First-principles data

We ran r2SCAN+rVV10 with HSE06 band edges on Cs on Na's site in CsNaTe (P4/nmm) (in the growth that favours it most) and found that its formation energy with the Fermi level at midgap is 0.84 eV. Measurements on LiInS2 (Pna21) find a volume of 22.43 Å³/atom (diffraction). When LiInS2 (P3m1) is calculated with SOGGA, the mean atomic volume is 19.9 Å³/atom. We ran r2SCAN+rVV10 on C₆H₁₂N₂S₄ (C2/m) and found that its theoretical density is 1.54 g cm⁻³. We ran hybrid DFT (HSE06) on C₅H₄CuNS (C2/c) and found that its calculated band gap Eg is 2.79 eV. When DyPdIn (P-62m) is calculated with DFT (r2SCAN), the spectral reflectance R(λ) at 450 nm is 50 %, the spectral reflectance R(λ) at 550 nm is 47 %, the spectral reflectance R(λ) at 633 nm is 49 % and the spectral reflectance R(λ) at 650 nm is 50 %. We ran r2SCAN + spin-orbit coupling on Hf₂TeS₆ (C2/m) (remark: The undoped crystal's own electrons and holes change the coefficient by 10 μV/K or more up to 10¹⁸ per cm³ at 900 K, and the second set's often at heavier doping and lower temperature too. Those values hang on the gap, and on giving electrons and holes the same relaxation time. r2SCAN usually makes a gap too narrow. HSE06 gives these bands a gap of 1.75 eV) and found that its intrinsic thermopower at 900 K with a scattering rate proportional to the density of states is -621 μV K⁻¹. When La₂TiIr₄Ge₃ (P-4m2) is calculated with DFT (r2SCAN), the real part of the relative permittivity at 633 nm is 11 and the ε″(633 nm) is 17. We ran r2SCAN+rVV10 shifted to the HSE06 gap on K₃AcU₂Te₆ (C2/m) and found that its refractive index along the b axis at 589 nm is 2.29, its real part of the refractive index at 589 nm with the electric field 3° off the a axis is 2.31 and its principal refractive index at 589 nm (axis nearly normal to the ab plane) is 2.32. When CoPd5 (P4/mmm) (double counting: fixed, bands: pbesol, kelvin: 600) is calculated with PBEsol+DMFT at 600 K with a fixed double counting, the magnetic-ion character at the poorer band edge in DMFT, set to 0 if gapless or if a wide band determines the gap is 0.00 %. We ran r2SCAN+rVV10 on single-layer α-In₂Se₃ (tetrahedral In down) contacted by Ru (10-11) (remark: the sheet didn't stay whole) and found that its work of separation without relaxation is 3.507 J/m2, its height of the monolayer above the substrate surface is 1.917 Å, its contact work function is 5.119 eV and its vacuum level shift on adding the 2D layer is 0.233 eV. We ran DFT (r2SCAN) on VCrNi14 (P4/mmm) and found that its average QTAIM atomic volume of V is 9.0 Å3, its average QTAIM atomic volume of Cr is 9.5 Å3 and its average QTAIM atomic volume of Ni is 10.9 Å3. We ran PBEsol+DMFT at 600 K with a fixed double counting on MnFe₅ (P4/mmm) (double counting: fixed, bands: pbesol, kelvin: 600) and found that its magnetic-ion character at the poorer band edge in DMFT, set to 0 if gapless or if a wide band determines the gap is 0.00 % and its mean persistent Mn moment (DMFT) is 2.94 Bohr magnetons. We ran DFT (PBEsol) on In substituting for Au in Hf4IrAu (P4/mmm) (25% In) and found that its electronic density of states near the Fermi level (within about 0.4 eV) is 0.606 states/eV per atom. We ran r2SCAN+rVV10 with HSE06 band edges on the Ti (10-10)/ZnSb₂O₆ (101) interface (remark: this method failed a lab check: a barrier's change between two metals on one substrate) and found that its n-type SBH is -0.654 eV and its p-type SBH is 3.47 eV. We ran DFT (PBEsol) on LuZnAl (Imma) and found that its room-temperature resistivity is 19.4 μΩ-cm. We ran DFT (r2SCAN) on Sc₅TaC₄ (C2/m) and found that its average QTAIM atomic volume of Sc is 12.2 Å3, its average QTAIM atomic volume of Ta is 11.6 Å3 and its average QTAIM atomic volume of C is 16.2 Å3. We ran HSE06+D3(BJ) on ordered In₀.₇₅Ga₀.₂₅Te₀.₂₅Se₀.₅S₀.₂₅ (Cm) and found that its me* is 0.16 mₑ. When CuAu4 (C2/m) is calculated with DFT (r2SCAN), the formation energy is -0.01 eV per atom. We ran DFT (r2SCAN) on VWRh₂ (P4/mmm) and found that its σ_abs/V for a small spherical nanoparticle in water at λ = 400–700 nm is 8.5 μm²/μm³ and its σ_abs/V for a small spherical nanoparticle in water at λ = 700–1350 nm is 4.2 μm²/μm³. We ran DFT (r2SCAN) on Y₂Mg₃Au₂ (C2/m) and found that its formation energy is -0.61 eV per atom. We ran r2SCAN with HSE06 band edges on Ba vacancy in BaZn(CO3)F2 (P63/m) (in the growth that favours it most) and found that its formation energy (charge +1, Fermi level at VBM) is 4.91 eV, its formation energy (charge -1, Fermi level at VBM) is 5.57 eV and its formation energy (charge -2, Fermi level at VBM) is 7.27 eV. When Pt₂RhIn (I-4m2) is calculated with DFT (r2SCAN), the m(Rh) is 0.52 Bohr magnetons. We ran r2SCAN with HSE06 band edges on As-site S (S(As)) in ZnAs₂ (zinc diarsenide) (P4₃2₁2) (8b site (0.0, 0.98, 0.87)) and found that its E_ZPL (hole capture, initial charge 0) is 1.09 eV, its E_rel (h⁺ capture at q = 0) is 0.49 eV, its average phonon energy for hole capture in charge state 0 is 16 meV, its HR factor S, lower limit (h⁺ capture, charge state 0) is 30.1, its classical hole capture barrier (q = 0) is 0.18 eV and its luminescence band maximum for radiative capture of a hole by the defect with charge 0 is 0.59 eV. When Lu₂Pt₂BiSb (I-42d) is calculated with r2SCAN+rVV10, the elastic shear modulus is 54 GPa and the tensile modulus is 139 GPa. When Sr₂ZrGeS₅ (Cmc2₁) is calculated with DFT (r2SCAN), the effective hole mass along the crystallographic c axis is 0.55 mₑ, the hole effective mass along the a axis is 1.3 mₑ and the hole effective mass along b is 1.9 mₑ. We ran DFT (r2SCAN) on Na₂MgO₂ (P2₁/c) and found that its mean atomic volume is 13.1 Å³/atom. We ran DFT (r2SCAN) on PdCu₄Zn₁₅ (P4/mmm) and found that its hyperbolic window width is 0.00 eV and its mean imaginary part of the interband dielectric function from 800 to 2500 nm is 24. We ran hybrid DFT (HSE06) on AgAl₅S₈ (F-43m) and found that its calculated band gap Eg is 2.39 eV. We ran DFT (r2SCAN) on Ti₄ZnGeN₂ (P-6m2) (remark: metallic, and in good metals electrons carry most of the heat) and found that its B/G ratio is 1.60, its longitudinal acoustic velocity is 7.25 km/s, its speed of sound (transverse waves) is 4.24 km/s, its mean sound velocity vm is 4.70 km/s, its θD is 597 K and its minimum lattice thermal conductivity κ_min is 1.6 W/mK. We ran r2SCAN+rVV10 on In2GaI5 (Cm) and found that its first-neighbor distance r(Ga–I) is 2.54 Å and its first-neighbor distance r(In–I) is 3.14 Å. We ran r2SCAN+U on LaFe₃(BO₃)₄ (lanthanum iron borate) (R32) and found that its average phonon frequency of the La atoms is 124 cm⁻¹, its average phonon frequency of the Fe atoms is 248 cm⁻¹, its average phonon frequency of the B atoms is 886 cm⁻¹ and its average phonon frequency of the O atoms is 496 cm⁻¹. When n-type carriers in AgCuS (silver copper sulfide) (Pnma) is calculated with r2SCAN + spin-orbit coupling (remark: The undoped crystal's own electrons and holes change the coefficient by 10 μV/K or more up to 10¹⁸ per cm³ at 600 K and up to 10¹⁹ at 900 K, and the second set's often at heavier doping and lower temperature too. Those values hang on the gap, and on giving electrons and holes the same relaxation time. r2SCAN usually makes a gap too narrow), the Seebeck coefficient S at T = 900 K and doping concentration 1e+18 cm⁻³ is -136 μV K⁻¹, the Seebeck coefficient S at T = 900 K and doping concentration 1e+19 cm⁻³ is -418 μV K⁻¹, the Seebeck coefficient S at T = 900 K and doping concentration 1e+20 cm⁻³ is -344 μV K⁻¹ and the Seebeck coefficient S at T = 900 K and doping concentration 1e+21 cm⁻³ is -156 μV K⁻¹.